First-principles data

[r²SCAN+rVV10] Cs2CuSe2 [C2/m]: mean atomic volume = 33 Å3/atom
[GGA-PBEsol] AgHfS4Sc [Imma]: mean atomic volume = 21 Å3/atom
[r²SCAN] Y2Co3Al9 [Cmcm]: average on-site force constant of Y = 163 N/m, average on-site force constant of Co = 151 N/m, average on-site force constant of Al = 137 N/m
[r²SCAN] Zn4B6O12S [I-43m]: elastic stiffness C11 = 297 GPa, elastic stiffness C12 = 139 GPa, elastic stiffness C44 = 99.3 GPa
[r²SCAN+rVV10 with HSE06 band edges] 1T-ZrS2 [P-3m1], Zr vacancy (remark: further charges may be stable): (0/+2) CTL above the VBM = 0.13 eV, (0/+2) CTL below the CBM = 1.55 eV, (−2/0) CTL above the VBM = 1.12 eV, (−2/0) CTL below the CBM = 0.56 eV, (−4/−2) CTL above the VBM = 1.49 eV, (−4/−2) CTL below the CBM = 0.19 eV
[r²SCAN] As4Be2SiSn [I-4], small hole polaron (remark: no self-trapped carrier was found): E_trap = 0.00 eV
[r²SCAN] K4O5S2V2 [C2/m]: electron mass in a direction 2° away from the perpendicular to the b–c plane = 1.4 m_0, electron effective mass along b = 2.6 m_0, effective mass of electrons at an angle of 2° to the crystallographic c axis = 4.6 m_0
[GGA-PBEsol] CoRhAl [P3m1] (remark: without LO-TO splitting): maximum zone-center phonon frequency (no LO-TO splitting) = 381 cm^-1
[r²SCAN] AlCuPdRh [F-43m]: frequency of the lowest Γ-point optical mode (negative values denote imaginary frequencies) = 179.2 cm^-1
[r²SCAN] Al3Pd2Sr3 [Pnma]: Sr 4d PDOS at E_F (states/eV/Sr atom) = 0.58, Pd 4d PDOS at E_F (states/eV/Pd atom) = 0.24, Al 3p PDOS at E_F (states/eV/Al atom) = 0.86
[r²SCAN] BC14NSi16(010) slab [Pmm2]: surface energy per unit area = 3.1 J/m²
[r²SCAN] PdSn4 [Ccce]: heat of formation = -0.2 eV/atom [measured: formation enthalpy -135 kJ/mol]
[r²SCAN+SOC] BaO8V2Zr [P-3m1], p-type conduction: maximum PF/τ at 300 K = 8.2 ×10¹⁰ W/(m K² s), maximum PF/τ at 600 K = 25 ×10¹⁰ W/(m K² s), maximum PF/τ at 900 K = 35 ×10¹⁰ W/(m K² s)
[r²SCAN] Br4InNa2Tl [P-1]: harmonic average of the effective mass of holes over crystal directions = 0.253 m_0
[r²SCAN] AsCuPd14 [Amm2]: electronic DOS at the Fermi energy = 1.16 per eV per atom
[r²SCAN] clinopyroxene FeMgO6Si2 [C2/c]: mean atomic volume = 10 Å3/atom
[r²SCAN+SOC] HfVO4F [C2/m], electrons: maximum PF/τ at 300 K = 6.0 ×10¹⁰ W/(m K² s), maximum PF/τ at 600 K = 12 ×10¹⁰ W/(m K² s), maximum PF/τ at 900 K = 16 ×10¹⁰ W/(m K² s)
[r²SCAN+U+rVV10] MnPO3F·2H2O [P-1]: elastic stiffness C44 = 22.6 GPa, elastic stiffness C55 = 20.7 GPa, elastic stiffness C66 = 31.1 GPa, elastic stiffness C14 = -1.1 GPa, elastic stiffness C15 = -4.9 GPa, elastic stiffness C16 = 1.5 GPa
[the RPA on the volume (on r²SCAN's orbitals)] Ge3Li4 [Immm]: V_0 (RPA) = 15.11 Å3/atom
[PBEsol+DMFT at 600 K with a fixed double counting] Ni2Pd5Zn [I4/mmm], double counting: fixed, kelvin: 600: magnetic-ion contribution to the states at the poorer edge of the DMFT gap (0 if there is no gap or a wide band sets it) = 0.00 %
[HSE] CdCsRbSn [P2_1/m]: computed energy band gap = 0.6 eV
[HSE] Al3Ga5NSb7 [Pmm2] (remark: doubtful: it includes the strain energy of another functional's geometry): heat of formation = -0.1 eV/atom
[DD-RSH-CAM with spin-orbit coupling] Al2As2O7Sr [R-3c]: computed energy band gap = 7.4 eV
[PET-MAD-S 1.6 (machine-learned potential)] AgSe2Y [P-42_1m]: heat of formation = -1.4 eV/atom